DFT results

formula  space group  system  method  remark  result  experiment
NiSi  Pmmn, no. 59  shear strain of +4.5% between the [010] and [100] directions  r2SCAN meta-GGA  without LO-TO splitting  maximum zone-center phonon frequency (no LO-TO splitting) 423 1/cm  NiSi (Pnma): highest zone-centre phonon 398 cm⁻¹ (film, Raman scattering at room temperature)
Sn5TeSe4  C2/m  electrons  r²SCAN + spin-orbit coupling  The undoped crystal's own electrons and holes change the coefficient by 10 μV/K or more up to 10¹⁸ per cm³ at 300 K, up to 10¹⁹ at 600 K and up to 10²⁰ at 900 K, and the second set's often at heavier doping and lower temperature too. Those values hang on the gap, and on giving electrons and holes the same relaxation time. r2SCAN usually makes a gap too narrow. HSE06 gives these bands a gap of 0.14 eV  Seebeck coefficient S at T = 600 K and doping concentration 1e+18 cm⁻³ -40 μV K⁻¹; Seebeck coefficient S at T = 600 K and doping concentration 1e+19 cm⁻³ -135 μV K⁻¹; Seebeck coefficient S at T = 600 K and doping concentration 1e+20 cm⁻³ -171 μV K⁻¹; Seebeck coefficient S at T = 600 K and doping concentration 1e+21 cm⁻³ -57 μV K⁻¹  -
C<sub>9</sub>H<sub>11</sub>ClN<sub>2</sub>O  P-1, no. 2  external pressure of 0.5 GPa  HISS  -  calculated lowest direct band-gap energy E<sub>dir</sub> 4.041 eV  -
Ga<sub>4</sub>Sc<sub>4</sub>Y<sub>5</sub>  I4/m, no. 87  -  r2SCAN meta-GGA  -  Sc local moment 0.07 μB  -
MgLiCl<sub>3</sub>  R3c, no. 161  -  HSE06 hybrid DFT  -  calculated E<sub>gap</sub> 6.81 eV  -
Al<sub>6</sub>Na<sub>8</sub>Si<sub>6</sub>O<sub>25</sub>  R3, no. 146  -  r2SCAN meta-GGA  -  K<sub>0</sub> 40 GPa  -
ZrO2  P42/nmc  Rh on Zr's site  r²SCAN with HSE06 band edges  further charges may be stable  E(-/3-) - E<sub>VBM</sub> 3.72 eV; E<sub>CBM</sub> - E(-/3-) 1.99 eV  -
(Sb<sub>x</sub>Y<sub>1−x</sub>)<sub>2</sub>S<sub>3</sub> (x = 0.9375)  Pnma, no. 62  statistically disordered mixed crystal  HSE06 hybrid DFT  -  calculated fundamental gap including spin–orbit effects 1.83 eV  -
Sn2PtS5Se  Cm  sheet, 2 layers  HISS  -  calculated lowest direct band-gap energy E<sub>dir</sub> 2.574 eV  -
Pd<sub>2</sub>MnTi  I4/mmm, no. 139  -  r2SCAN meta-GGA  -  stiffness matrix element C<sub>11</sub> 195 GPa; stiffness matrix element C<sub>12</sub> 126 GPa; stiffness matrix element C<sub>13</sub> 131 GPa; stiffness matrix element C<sub>33</sub> 242 GPa; stiffness matrix element C<sub>44</sub> 87.8 GPa; stiffness matrix element C<sub>66</sub> 107 GPa  -
Ga<sub>2</sub>MoTi<sub>3</sub>  Cmmm, no. 65  -  r²SCAN, harmonic  -  r²SCAN maximum phonon frequency ω<sub>max</sub> 331 1/cm; r2SCAN frequency of the softest cell-doubling mode (imaginary shown as negative) 48 1/cm; first phonon bandgap edge ratio f<sub>upper</sub>/f<sub>lower</sub> from r2SCAN (1 when no gap exists) 1.00  -
InBiBa<sub>2</sub>O<sub>6</sub>  Fm-3m, no. 225  -  r2SCAN meta-GGA  -  volume 15.2 Å³ per atom  -
ordered Hg<sub>0.25</sub>Cd<sub>0.75</sub>Se  Pmn2<sub>1</sub>, no. 31  Co replacing Cd (Co<sub>Cd</sub>), 2a site (0, 0.83, 0.5), most favorable growth conditions for the defect  r²SCAN+rVV10 with HSE06 band edges  -  defect formation energy at the valence band maximum (q = +2) 0.93 eV; defect formation energy at the valence band maximum (q = +1) 0.21 eV; defect formation energy at the valence band maximum (q = 0) 0.16 eV; defect formation energy at the valence band maximum (q = -1) 1.97 eV  -
CsUBr6  R-3m  -  r²SCAN+U  -  separation of the two highest valence bands in the VBM spin channel 0.28 eV  -
Ga<sub>3</sub>O<sub>7</sub>P  R3m, no. 160  -  r2SCAN meta-GGA  -  mean Ga on-site force constant 325 N/m; mean P on-site force constant 1037 N/m; mean O on-site force constant 334 N/m  -
NbBa<sub>2</sub>O<sub>3</sub>N  Cmcm, no. 63  -  derived from DFT (r²SCAN)  -  r²SCAN bandgap before the G₀W₀ correction 0.98 eV  -